Computed values

r²SCAN with spin–orbit coupling run on Cd2OSe (I-42d), holes (remark: The undoped crystal's own electrons and holes change the coefficient by 10 μV/K or more up to 10¹⁸ per cm³ at 300 K, up to 10¹⁹ at 600 K and up to 10²⁰ at 900 K, and the second set's often at heavier doping and lower temperature too. Those values, of which some even have their sign reversed, hang on the gap, and on giving electrons and holes the same relaxation time. r2SCAN usually makes a gap too narrow. HSE06 gives these bands a gap of 0.81 eV) finished: maximum PF/τ at room temperature = 7.1 ×10¹⁰ W/(m K² s), maximum PF/τ at 600 K = 20 ×10¹⁰ W/(m K² s), maximum PF/τ at 900 K = 32 ×10¹⁰ W/(m K² s)
r²SCAN+rVV10 run on Cs₂Bi₂PuS₆ (cesium bismuth plutonium sulfide) (C2/m, monoclinic) finished: volume per atom = 32 Å^3/atom
r²SCAN with spin–orbit coupling run on CaSn₃Cl₈ (calcium tin chloride) (R-3m, rhombohedral) finished: valence-band spin-splitting energy = 0.00 meV, valence-band spin-splitting strength αv = 0.00 eV Å, SOC-induced conduction-band spin splitting = 0.00 meV, conduction-band spin-splitting coefficient α = 0.00 eV Å
r²SCAN+rVV10 run on Cs₃Nd₂ScTe₆ (cesium neodymium scandium telluride) (C2/m, monoclinic) (remark: 4f levels left out) finished: formation energy relative to the convex hull = 13 meV/atom, ρ_calc = 5.28 g cm⁻³, E_form (SOC) = -1.594 eV per atom
r2SCAN run on ScZn on a 3C-SiC(110) substrate finished: interfacial energy γ = 1.54 J/m^2
r²SCAN+rVV10 run on cubic Pt(111)/tetragonal TiSb₂(112) junction finished: work of interfacial separation = 3.14 J/m^2, d_min (film–substrate) = 2.61 Å, Φ(Pt) − Φ(TiSb₂) = 1.35 eV
HSE06+D3(BJ) run on mercury(I) iodide (Pm-3m, cubic), pressurized to 0.5 GPa finished: calculated energy gap = 0.0 eV; vs lab value: HgI (I4/mmm): band gap = 2.37 eV (at 300 K, by optical absorption, on a single crystal)
HSE06 run on α-aluminum oxide, C–Zr defect pair (C(O)–Zr(Al)) (remark: C_O–Zr_Al(+5) may not be converged; the host may rearrange around C_O–Zr_Al(+5)) finished: net spin magnetic moment ms at defect charge +5 = 0 μ_B
PBEsol run on AsAuO₄ (C2/c, monoclinic) (remark: doubtful: it relaxed to a cell whose proportions differ from the given one's by over 8%) finished: Voigt–Reuss–Hill shear modulus = 12.83 GPa, isotropic Young's modulus in the Voigt–Reuss–Hill (VRH) scheme = 32.99 GPa, νH = 0.286, longitudinal wave velocity of the polycrystalline aggregate = 2.691 km s⁻¹, transverse acoustic velocity vT in polycrystalline form = 1.474 km s⁻¹
r2SCAN run on La2Al4O9 (Pbam) (remark: has imaginary modes) finished: high-frequency relative permittivity = 3.54, optical refractive index = 1.88, birefringence Δn = 0.081, electronic zero-frequency reflectivity R(0) = 0.094, optical polarizability = 19.9 Å³ per formula unit, frequency of the highest polar LO mode = 980 1/cm
r²SCAN+rVV10 run on I4/mmm HfH2(112) on Pm-3m RbHgF3(100) finished: d_min (film–substrate) = 1.95 Å, interfacial dipole energy = -1.23 eV
r²SCAN+rVV10 run on C2H5KN3O4PS (P-1) finished: energy spacing of the two uppermost valence bands = 0.00 eV